{"formula": "CuAu-type BiLi", "xc": "r2SCAN", "unscreened free-electron (Drude) plasma energy [eV]": 8.66, "unscreened plasma energy (minimum over polarisation directions) [eV]": 5.59, "energy of the lowest plasmon mode [eV]": 4.02, "transparency window width above the plasmon energy [eV]": 0.00, "localised surface plasmon Q factor (−ε1/ε2) for 633 nm light": 10, "solar-weighted absorptance of an optically thick sample [%]": 17}
{"formula": "HfSnO4", "sg": "P-421m", "xc": "r2SCAN0", "computed minimum direct band gap [eV]": 5.609}
{"formula": "Pt₅TiSb", "sg": "#123", "xc": "r2SCAN", "optical absorption per unit volume of a small spherical particle in water between 400 and 700 nm [μm²/μm³]": 8.0, "optical absorption per unit volume of a small spherical particle in water between 700 and 1350 nm [μm²/μm³]": 2.4}
{"formula": "TiSc₂Li₂S₆", "sg": "#12", "xc": "HSE06", "computed minimum direct energy gap [eV]": 2.21, "bandgap calculated with spin–orbit coupling (SOC) [eV]": 1.71}
{"formula": "(110) CuAg₂AsSe₄ surface", "sg": "#82", "case": "half a plane of Se termination above Se and AgCu", "xc": "r2SCAN+rVV10", "E_vac − EF [eV]": 5.43}
{"formula": "Ba2Ca2BiSbS", "sg": "I4mm", "xc": "r2SCAN+SOC", "remark": "The undoped crystal's own electrons and holes change the coefficient by 10 μV/K or more up to 10¹⁸ per cm³ at 600 K and up to 10¹⁹ at 900 K, and the second set's often at heavier doping and lower temperature too. Those values hang on the gap, and on giving electrons and holes the same relaxation time. r2SCAN usually makes a gap too narrow. HSE06 gives these bands a gap of 0.56 eV", "intrinsic thermopower at room temperature with a scattering rate proportional to the density of states [μV K⁻¹]": -285, "intrinsic thermopower at 600 K with a scattering rate proportional to the density of states [μV K⁻¹]": -191, "intrinsic thermopower at 900 K with a scattering rate proportional to the density of states [μV K⁻¹]": -143}
{"formula": "(110) chalcopyrite SnMgAs₂ surface", "case": "SnMgAs2 termination above SnMgAs2", "xc": "r2SCAN+rVV10", "out-of-plane displacement of outer magnesium atoms (positive away from the slab centre) [Å]": -0.41, "out-of-plane displacement of outer tin atoms (positive away from the slab centre) [Å]": -0.45}
{"formula": "ordered In₀.₅Ga₀.₅AlO₃", "sg": "#148", "xc": "HSE06", "computed VBM–CBM gap [eV]": 4.99}
{"formula": "SnNiAu₂", "sg": "#123", "xc": "HSE06", "average volume per atom [Å³/atom]": 16.7}
{"formula": "BeZnS₂", "sg": "#160", "xc": "HSE06", "computed VBM–CBM gap [eV]": 3.89}
{"formula": "sodium monosilicide", "sg": "#15", "case": "C_Si, at (0.06, 0.2, 0.69), Wyckoff 8f, defect E_form minimized over allowed chemical potentials", "xc": "r2SCAN with HSE06 band edges", "ΔHf (EF = E_VBM + Eg/2) [eV]": 2.20}
{"formula": "Rb5Zr2F13", "sg": "C2/m", "xc": "HSE06", "computed VBM–CBM gap [eV]": 8.44}
{"formula": "Sn₂Pd", "sg": "#225", "xc": "vdW-DF2", "average volume per atom [Å³/atom]": 26.4, "experiment": "Sn2Pd (I41/acd): volume 21.37 Å³/atom (diffraction)"}
{"formula": "Li3Ca2IrO6", "sg": "C2/m", "xc": "r2SCAN", "opposite-spin valence band edge below the VBM [eV]": 0.30, "spin splitting between the conduction band edges [eV]": 2.43}
{"formula": "MoP(0001)/Y₂MoO₆(110) interface", "xc": "r2SCAN+rVV10", "shortest interatomic distance across the interface [Å]": 2.03, "interfacial dipole energy [eV]": -0.76}
{"formula": "VRb₃Cl₆", "sg": "#15", "xc": "r2SCAN+U+rVV10", "C11 [GPa]": 40.2, "C12 [GPa]": 18.8, "C13 [GPa]": 15.0, "C22 [GPa]": 32.6, "C23 [GPa]": 12.9, "C33 [GPa]": 32.4}
{"formula": "PbFe₃PO₁₄SH₆", "sg": "#160", "xc": "r2SCAN+U and HSE06", "remark": "signs depend on the cell's orientation", "piezoelectric constant e15 [C/m2]": -0.29, "piezoelectric constant e22 [C/m2]": 0.29, "piezoelectric constant e31 [C/m2]": 0.00, "piezoelectric constant e33 [C/m2]": -0.37}
{"formula": "Au₂CuRhBa₈", "sg": "#10", "xc": "r2SCAN", "DOS at the Fermi level [per eV per atom]": 0.61}
{"formula": "rhombohedral BFO", "sg": "#161", "case": "under +3.6% shear between [0001] and [112̄0]", "xc": "HSE06", "effective mass of electrons [m_0]": 2.05}
{"formula": "Cu₃Ag₃P₂S₈", "sg": "#1", "xc": "r2SCAN", "C24 [GPa]": -0.3, "C25 [GPa]": 0.2, "C26 [GPa]": 0.9, "C34 [GPa]": 1.6, "C35 [GPa]": 1.2, "C36 [GPa]": 0.0}
{"formula": "Ni₄Co₃Hf₂", "sg": "#12", "xc": "r2SCAN", "largest atomic magnetic moment [Bohr magnetons]": 1.62, "saturation magnetization [T]": 0.00, "Fermi-level spin polarization magnitude [%]": 0.00, "energy gain of the FM state over the most stable alternative spin configuration [meV per magnetic atom]": -9}
{"formula": "In₂Te", "sg": "#164", "xc": "r2SCAN", "superconducting gap Δ [meV]": 0.14, "London magnetic penetration depth [nm]": 55, "SC coherence length (ξ) [nm]": 900, "renormalized Sommerfeld coefficient γ0(1 + λep) [mJ/(K² mol of formula units)]": 3.2, "electronic density of states N(EF) for both spin directions [per eV per atom]": 0.29, "ħΩ_p [eV]": 4.5}
{"formula": "KLaS2", "sg": "R-3m", "case": "K vacancy", "xc": "r2SCAN+rVV10 with HSE06 band edges", "remark": "further charges may be stable", "luminescence band width at room temperature for capture of an electron by the defect with charge 0 [eV]": 0.41}
{"formula": "BiKCsF₆", "sg": "#163", "xc": "r2SCAN", "EFG tensor eigenvalue Vzz for Cs [×10²¹ V/m²]": 1.14, "EFG asymmetry parameter η at the Cs site": 0.00, "modulus of the cesium nuclear quadrupole coupling e²Qq/h [MHz]": 0.094, "highest nuclear quadrupole resonance frequency of cesium [MHz]": 0.020, "EFG tensor eigenvalue Vzz for K [×10²¹ V/m²]": 1.77, "EFG asymmetry parameter η at the K site": 0.00}